Computed values

compound & symmetry & system & experiment & method & remark & result \\
\hline
Ag2B2SeS3 (001) & C2 & top layer S, then B, from the bulk band edges & - & HSE & - & conduction band minimum below the vacuum level 3.6 eV \\
Mg4Ag2Ga3 & C2/m & - & - & r²SCAN & - & average Bader volume of Mg 6.6 Å³; average Bader volume of Ag 28.4 Å³; average Bader volume of Ga 27.0 Å³ \\
Be2SnGeP4 & I-4 & - & - & r2SCAN shifted to the HSE06 gap & - & calculated offset of the absorption onset above the band gap 1.08 eV; direct absorption onset at α = 10 μm⁻¹ 3.11 eV; linear absorption coefficient (direct transitions, 589 nm) 0.17 per μm; ideal solar cell efficiency for a 0.5 μm thick absorber with direct absorption only 8.2 % \\
Sr5Ga6O14 & P2_1/c & fluorine at an interstitial site & - & r2SCAN, against HSE06's band edges & - & donor ionization energy 3.16 eV; acceptor level above the VBM 1.60 eV; deepest defect level measured from the nearest band edge 1.60 eV \\
ordered Ba0.75Sr0.25Mg2 & R3m & - & - & r²SCAN & - & ε″ (interband, 3 eV) 6.7; ε″ (interband, 5 eV) 1.9 \\
V3PdCu & I4mm & - & - & r²SCAN & - & E_f -0.1 eV per atom \\
Ba8IrPt2 & C2/m & - & - & r²SCAN & metallic, and in good metals electrons carry most of the heat & B/G ratio 1.94; speed of longitudinal sound waves 2.33 km/s; shear sound velocity 1.29 km/s; average elastic wave velocity vm 1.44 km/s; T_Debye 118 K; κ_min 0.21 W m-1 K-1 \\
zinc-blende aluminum nitride & - & -3% uniaxial strain along [110] & AlN (F-43m): static permittivity = 8.07 (film, from the ellipsometric dielectric function) & LDA & - & low-frequency dielectric constant 8 \\